DFT results

| crystal | space group | theory | result | experimental value |
|---|---|---|---|---|
| cubic Ba2ZrTiS6 | No. 225 | PBE0 | calculated Eg 1.40 eV | - |
| tetragonal Pd12P5 | No. 87 | r²SCAN | L* 77; CIELAB red-green coordinate a* 1; CIELAB b* 3; CIELAB chroma C* 3 | - |
| monoclinic Fe2Ge3O8 | No. 12 | r2SCAN+U | nearest-neighbour bond length d(Ge–O) 1.86 angstrom; nearest-neighbour bond length d(Fe–O) 1.98 angstrom | - |
| AgInTe2 | I-42d | GGA-PBEsol | minimum optical phonon frequency ω_min at the Γ point (imaginary modes negative) 30.58 cm^-1; average κL at 300 K 2.938 W m⁻¹ K⁻¹; lattice thermal conductivity κ⊥ (normal to c) at 300 K 2.897 W m⁻¹ K⁻¹; κL along the c axis at 300 K 3.021 W m⁻¹ K⁻¹; direction-averaged lattice contribution to the thermal conductivity at 300 K with every element isotopically pure 2.951 W m⁻¹ K⁻¹ | thermal conductivity 2.05 W/(m K) (polycrystal, 295 K, laser flash), thermal conductivity 1.55 W/(m K) (chalcopyrite) |